formula	space group	system	functional	remark	result	expt.
dimagnesium silicide	Fm-3m	+0.8% uniaxial strain along [111]	PBEsol on HSE06 bands + SOC	-	300 K electron mobility averaged over x, y and z 494.4 cm²/(V s); electron mobility along the stress direction at 300 K 594.0 cm²/(V s); average μe perpendicular to the stress direction at T = 300 K 444.6 cm²/(V s); orientation-averaged mobility of holes at 300 K 165.3 cm²/(V s); hole mobility parallel to the applied stress at 300 K 84.20 cm²/(V s); mean hole mobility transverse to the applied stress at 300 K 205.8 cm²/(V s)	unstrained Mg2Si (Fm-3m): hole mobility 65 cm²/(V s) (300 K, Hall mobility); unstrained Mg2Si (antifluorite, Fm-3m): electron mobility 400 cm²/(V s)
stishovite (SiO2)	P42/mnm	+2% uniaxial strain along [100]	PBEsol on HSE06 bands + SOC	-	300 K electron mobility averaged over x, y and z 359.2 cm²/(V s); electron mobility along the stress direction at 300 K 345.3 cm²/(V s); average μe perpendicular to the stress direction at T = 300 K 366.2 cm²/(V s)	unstrained SiO2 (amorphous): electron mobility 20 cm²/(V s) (300 K, lattice mobility)
GaAlP2	P3m1	-	PBEsol on HSE06 bands + SOC	-	300 K electron mobility averaged over x, y and z 403.7 cm²/(V s); 300 K electron mobility parallel to the basal plane 392.1 cm²/(V s); c-axis component of the electron mobility tensor at 300 K 426.9 cm²/(V s); electron mobility along the stress direction at 300 K 426.9 cm²/(V s); average μe perpendicular to the stress direction at T = 300 K 392.1 cm²/(V s); orientation-averaged mobility of holes at 300 K 165.0 cm²/(V s)	-
caesium auride	Pm-3m	-	PBEsol on HSE06 bands + SOC	-	300 K electron mobility averaged over x, y and z 163.8 cm²/(V s); mean electron mobility in the plane of strain at 300 K 163.8 cm²/(V s); electron mobility μe normal to the strain plane at 300 K 163.8 cm²/(V s); orientation-averaged mobility of holes at 300 K 386.0 cm²/(V s); hole mobility at 300 K averaged over directions in the strained plane 386.0 cm²/(V s); out-of-plane hole mobility at 300 K (normal to the strain plane) 386.0 cm²/(V s)	-
zinc-blende aluminium arsenide	-	at 2 GPa	PBEsol on HSE06 bands + SOC	-	300 K electron mobility averaged over x, y and z 505.0 cm²/(V s); orientation-averaged mobility of holes at 300 K 199.5 cm²/(V s)	AlAs (cubic, F-43m) at ambient pressure: electron mobility 180 cm²/(V s) (300 K); AlAs (zincblende, F-43m) at ambient pressure: hole mobility 100 cm²/(V s)
antifluorite disodium telluride	-	at 2 GPa	PBEsol on HSE06 bands + SOC	-	300 K electron mobility averaged over x, y and z 166.4 cm²/(V s)	-
Ga2AlN3	I-4m2	-	PBEsol on HSE06 bands + SOC	-	300 K electron mobility averaged over x, y and z 1242 cm²/(V s); 300 K electron mobility parallel to the basal plane 1243 cm²/(V s); c-axis component of the electron mobility tensor at 300 K 1240 cm²/(V s); orientation-averaged mobility of holes at 300 K 70.60 cm²/(V s); hole drift mobility μp (⊥ c, T = 300 K) 74.74 cm²/(V s); hole drift mobility μp (∥ c, T = 300 K) 62.30 cm²/(V s)	-
GeSiC2	P-4m2	-2% biaxial strain in the (100) plane	PBEsol on HSE06 bands + SOC	doubtful	300 K electron mobility averaged over x, y and z 1498 cm²/(V s); mean electron mobility in the plane of strain at 300 K 1688 cm²/(V s); electron mobility μe normal to the strain plane at 300 K 1119 cm²/(V s); orientation-averaged mobility of holes at 300 K 581.2 cm²/(V s); hole mobility at 300 K averaged over directions in the strained plane 834.7 cm²/(V s); out-of-plane hole mobility at 300 K (normal to the strain plane) 74.26 cm²/(V s)	-
SrAlGeH	P3m1	-	PBEsol on HSE06 bands + SOC	-	300 K electron mobility averaged over x, y and z 174.1 cm²/(V s); 300 K electron mobility parallel to the basal plane 236.2 cm²/(V s); c-axis component of the electron mobility tensor at 300 K 49.99 cm²/(V s); mean electron mobility in the plane of strain at 300 K 236.2 cm²/(V s); electron mobility μe normal to the strain plane at 300 K 49.99 cm²/(V s); orientation-averaged mobility of holes at 300 K 231.0 cm²/(V s)	-
zinc germanium dinitride	R-3m	-1% biaxial strain in the (0001) plane	PBEsol on HSE06 bands + SOC	-	300 K electron mobility averaged over x, y and z 233.2 cm²/(V s); mean electron mobility in the plane of strain at 300 K 245.3 cm²/(V s); electron mobility μe normal to the strain plane at 300 K 208.9 cm²/(V s); orientation-averaged mobility of holes at 300 K 65.08 cm²/(V s); hole mobility at 300 K averaged over directions in the strained plane 52.62 cm²/(V s); out-of-plane hole mobility at 300 K (normal to the strain plane) 89.99 cm²/(V s)	ZnGeN2 (phase not stated): electron mobility 17 cm²/(V s) (298 K, Hall mobility, highest among MOCVD films on sapphire, unintentional n-type 2e18-2e19 cm-3)
LiPN2	I-42d	-	PBEsol on HSE06 bands + SOC	-	300 K electron mobility averaged over x, y and z 283.3 cm²/(V s); 300 K electron mobility parallel to the basal plane 281.1 cm²/(V s); c-axis component of the electron mobility tensor at 300 K 287.7 cm²/(V s)	-
Al2PSb	P-4m2	-2% uniaxial strain along [100]	PBEsol on HSE06 bands + SOC	doubtful	300 K electron mobility averaged over x, y and z 726.6 cm²/(V s); average μe perpendicular to the stress direction at T = 300 K 804.5 cm²/(V s); orientation-averaged mobility of holes at 300 K 527.0 cm²/(V s); hole mobility parallel to the applied stress at 300 K 1019 cm²/(V s); mean hole mobility transverse to the applied stress at 300 K 280.9 cm²/(V s)	-
rock-salt barium monoselenide	-	at 2 GPa	PBEsol on HSE06 bands + SOC	-	300 K electron mobility averaged over x, y and z 46.84 cm²/(V s)	-
lithium borocarbide	P6_3/mmc	-	PBEsol on HSE06 bands + SOC	-	300 K electron mobility averaged over x, y and z 451.5 cm²/(V s); 300 K electron mobility parallel to the basal plane 371.0 cm²/(V s); c-axis component of the electron mobility tensor at 300 K 612.3 cm²/(V s); electron mobility along the stress direction at 300 K 371.0 cm²/(V s); average μe perpendicular to the stress direction at T = 300 K 491.7 cm²/(V s); orientation-averaged mobility of holes at 300 K 107.3 cm²/(V s)	-
ScAlN2	P-4m2	-	PBEsol on HSE06 bands + SOC	doubtful	300 K electron mobility averaged over x, y and z 278.1 cm²/(V s); 300 K electron mobility parallel to the basal plane 297.4 cm²/(V s); c-axis component of the electron mobility tensor at 300 K 239.5 cm²/(V s); mean electron mobility in the plane of strain at 300 K 297.4 cm²/(V s); electron mobility μe normal to the strain plane at 300 K 239.5 cm²/(V s); hole drift mobility μp (∥ c, T = 300 K) 94.00 cm²/(V s)	-
rock-salt CaTe	Fm-3m	+2% biaxial strain in the (001) plane	PBEsol on HSE06 bands + SOC	-	300 K electron mobility averaged over x, y and z 78.45 cm²/(V s); mean electron mobility in the plane of strain at 300 K 79.62 cm²/(V s); electron mobility μe normal to the strain plane at 300 K 76.12 cm²/(V s); orientation-averaged mobility of holes at 300 K 63.52 cm²/(V s); hole mobility at 300 K averaged over directions in the strained plane 62.80 cm²/(V s); out-of-plane hole mobility at 300 K (normal to the strain plane) 64.96 cm²/(V s)	-
B3 aluminium antimonide	-	-1.5% uniaxial strain along [110]	PBEsol on HSE06 bands + SOC	-	300 K electron mobility averaged over x, y and z 385.3 cm²/(V s); electron mobility along the stress direction at 300 K 311.2 cm²/(V s); average μe perpendicular to the stress direction at T = 300 K 422.3 cm²/(V s); orientation-averaged mobility of holes at 300 K 855.2 cm²/(V s); hole mobility parallel to the applied stress at 300 K 1549 cm²/(V s); mean hole mobility transverse to the applied stress at 300 K 508.5 cm²/(V s)	unstrained AlSb (F-43m): electron mobility 200 cm²/(V s) (295 K, Hall mobility); unstrained AlSb (zincblende, F-43m): hole mobility 0.04 m²/(V s), or 400 cm²/(V s) (298 K)
zinc-blende ZnSe	F-43m	-1.6% uniaxial strain along [001]	PBEsol on HSE06 bands + SOC	-	300 K electron mobility averaged over x, y and z 800.6 cm²/(V s); electron mobility along the stress direction at 300 K 802.7 cm²/(V s); average μe perpendicular to the stress direction at T = 300 K 799.6 cm²/(V s); orientation-averaged mobility of holes at 300 K 88.31 cm²/(V s); hole mobility parallel to the applied stress at 300 K 107.8 cm²/(V s); mean hole mobility transverse to the applied stress at 300 K 78.56 cm²/(V s)	ZnSe (F-43m): electron mobility 530 cm²/(V s) (300 K, undoped); unstrained ZnSe (zincblende, F-43m): hole mobility 28 cm²/(V s) (300 K, intrinsic)
BeHgS2	R3m	+2.4% uniaxial strain along [0001]	PBEsol on HSE06 bands + SOC	-	300 K electron mobility averaged over x, y and z 303.2 cm²/(V s); electron mobility along the stress direction at 300 K 433.1 cm²/(V s); average μe perpendicular to the stress direction at T = 300 K 238.2 cm²/(V s); orientation-averaged mobility of holes at 300 K 23.09 cm²/(V s); hole mobility parallel to the applied stress at 300 K 16.99 cm²/(V s); mean hole mobility transverse to the applied stress at 300 K 26.13 cm²/(V s)	-
wurtzite beryllium monoxide	-	-	PBEsol on HSE06 bands + SOC	-	300 K electron mobility averaged over x, y and z 456.3 cm²/(V s); 300 K electron mobility parallel to the basal plane 458.5 cm²/(V s); c-axis component of the electron mobility tensor at 300 K 451.8 cm²/(V s)	-
SnHfO4	Cmmm	-	PBEsol on HSE06 bands + SOC	-	300 K electron mobility averaged over x, y and z 172.4 cm²/(V s)	-
sodium indate	R-3m	-1.5% uniaxial strain along [0001]	PBEsol on HSE06 bands + SOC	-	300 K electron mobility averaged over x, y and z 203.2 cm²/(V s); electron mobility along the stress direction at 300 K 160.6 cm²/(V s); average μe perpendicular to the stress direction at T = 300 K 224.4 cm²/(V s)	-
zinc silicon nitride	R-3m	+1.6% biaxial strain in the (0001) plane	PBEsol on HSE06 bands + SOC	doubtful	300 K electron mobility averaged over x, y and z 141.4 cm²/(V s); mean electron mobility in the plane of strain at 300 K 141.8 cm²/(V s); electron mobility μe normal to the strain plane at 300 K 140.6 cm²/(V s)	-
ScAl2N3	P3m1	+1% uniaxial strain along [0001]	PBEsol on HSE06 bands + SOC	-	300 K electron mobility averaged over x, y and z 53.12 cm²/(V s); electron mobility along the stress direction at 300 K 76.46 cm²/(V s); average μe perpendicular to the stress direction at T = 300 K 41.45 cm²/(V s); orientation-averaged mobility of holes at 300 K 13.64 cm²/(V s); hole mobility parallel to the applied stress at 300 K 7.277 cm²/(V s); mean hole mobility transverse to the applied stress at 300 K 16.82 cm²/(V s)	-